DFT results

## FeGa3 (space group P42/mnm)
AM05 results
remark: doubtful: it includes the strain energy of another functional's geometry
ΔE_f: -0.3 eV atom⁻¹
observed: formation enthalpy = -99.2 kJ/mol (powder, 298 K, direct synthesis calorimetry)

## rhombohedral thallium(III) bromide (space group R-3m)
r2SCAN+rVV10 results
min. optical phonon freq.: 22 1/cm
highest optical phonon frequency for q → 0 including the nonanalytic term: 226 1/cm
ν(Tl) for oscillation in unison with its own images: 31 1/cm

## antifluorite dirhodium phosphide
DFT-r2SCAN results
electrical resistivity at 300 K: 4 μΩ·cm

## orthorhombic RbBiFe2O5 (rubidium bismuth iron oxide) (space group Pbcn)
r2SCAN+rVV10 results
ρ: 5.92 g/cc
energy above the lowest-energy combination of other phases: -8 meV atom⁻¹
atomisation energy per atom: 4.73 eV atom⁻¹

## rhombohedral SnGeSSe (space group R3m), under biaxial strain of -1.5% in the (0001) plane
DFT-PBEsol results
bulk elastic modulus: 50 GPa

## magnesium-doped CuAlO2 with a dopant concentration of 10^20.6 cm⁻³, annealed at 600 °C after growth at 1070 °C, an anion share of 0.7, a copper share of 1 and a hydrogen partial pressure of 10^0 bar
HSE06 defect energies in mass-action equilibrium results
remark: hydrogen from H2 or its compound with the anion, whichever gives it the lower chemical potential
common logarithm of the number of holes per cubic centimeter: 18.17
log₁₀ of the charge carried by compensating defects in e per cm³: 14.5
supersaturation of the dopant: 0.0843 eV

## orthorhombic CaSnO2(OH)2 (space group Fdd2)
r2SCAN+rVV10 results
theoretical minimum direct band gap: 3.31 eV

## cubic TcRuSi2 (technetium ruthenium silicide) (space group Fm-3m)
DFT-r2SCAN results
net magnetic moment μ: 0.0 μB per atom